Calculated properties

* Br2 Hg1 (space group No. 36): r2SCAN+rVV10 volume 31.5 Å³/atom; vs experiment: volume = 32.73 Å³/atom (diffraction)
* Ti3Ir (space group Fm-3m), (110) surface, 6.6 Å film: rMS-RPBEl density of states within about 0.2 eV of the Fermi level 1.464 states/eV per atom
* B2 Se1 Te1 Zr4 (space group No. 187): r²SCAN resistivity from phonons at 300 K (in the basal plane) 30.03 μΩ cm, resistivity from phonons at 300 K (along c) 127.5 μΩ cm, electron-phonon coupling constant λ 0.474, electrons' mean free path at 300 K 4.229 nm
* SrMg(110) grown on SrO2(001): r2SCAN+rVV10 (remark: this method failed a lab check: work of separation) work of separation 7.30 J/m²
* polar orthorhombic HfO2, diffusion of interstitial Ni, neutral charge state: r²SCAN (remark: this method missed its lab check) migration barrier (along [0 0 1]) 0.94 eV
* Na2 Np1 S4 Ti1 (space group No. 10), 237Np Mössbauer effect: r²SCAN isomer shift against NpAl2 (Np) 6 mm/s
* FeBr2·4H2O (space group No. 14): HSE06 computed band gap 4.15 eV
* Ac3 I1 S8 Si2 (space group No. 15), S(Si) defect: HSE06 transition level above valence band (-2/-4) 2.59 eV, transition level below conduction band (-2/-4) 1.42 eV
* Cu2In2Te3S (space group C2): r2SCAN+rVV10 and r2SCAN largest longitudinal e 0.13 C/m², largest longitudinal d 1.6 pC/N, largest shear d 3.2 pC/N, size of hydrostatic d 1.2 pC/N, largest longitudinal g 12.8 mV m/N, largest thickness coupling k2 0.1 %
* S1 Sb2 Te2 (space group No. 62): r2SCAN+rVV10 (remark: has imaginary modes) most imaginary phonon frequency -25 cm-1, highest phonon frequency 331 cm-1, highest longitudinal phonon frequency at gamma 331 cm-1
* Ag1 Lu2 Pd1 (space group No. 123), at the lattice parameters of Sc2PdAg: HSE06 (remark: without LO-TO splitting) highest zone-center phonon frequency 150 cm-1
* Rb3Sc3ZrSe8 (space group R-3m): r2SCAN+rVV10 shifted to the HSE06 gap refractive index at long wavelengths 2.48, electronic permittivity 6.13, refractive index at 589 nm 2.84, birefringence at long wavelengths 0.247, birefringence at 589 nm 0.516, onset of direct absorption at 1 per μm 2.06 eV
* Cd1 Cs1 Na1 S2 (space group No. 119): PBEsol lowest optical phonon at the zone centre (negative if imaginary) 41.21 cm⁻¹, mean electronic relative permittivity 4.773, long-wavelength refractive index (mean over directions) 2.185, birefringence (extraordinary less ordinary index) -0.151
* Au4 Sc2 Si4 Y1 (space group No. 71): r²SCAN colour CIELAB (L*) 77, colour CIELAB (a*) -1, colour CIELAB (b*) 3, colour CIELAB (C*) 3
* huntite-type LaFe3(BO3)4 (11-23), terminated by O over a half layer of O, La (out of LaO), a half layer of B, a half layer of O, O, BO, a half layer of Fe, O (out of 3 O) and O and, on the other side, terminated by 2 O (out of 3 O) over B, a half layer of Fe, O, a half layer of O, Fe, a half layer of B, O (out of LaO), a half layer of O and 3 O: r2SCAN+U mean surface energy 0.98 J/m², filled surface states above valence top 0.54 eV, empty surface states below conduction bottom 0.61 eV, mean tensile surface stress averaged over directions 0.9 N/m
* Br6 Cu1 Np1 (space group No. 5): r2SCAN+rVV10 electron density of states mass 6.1 m_e, effective density of conduction states at 300 K 3.7e+20 per cm³, distance to the next conduction band of its spin 1.15 eV, hole mass 17 m_e, hole density of states mass 9.0 m_e, effective density of valence states at 300 K 6.7e+20 per cm³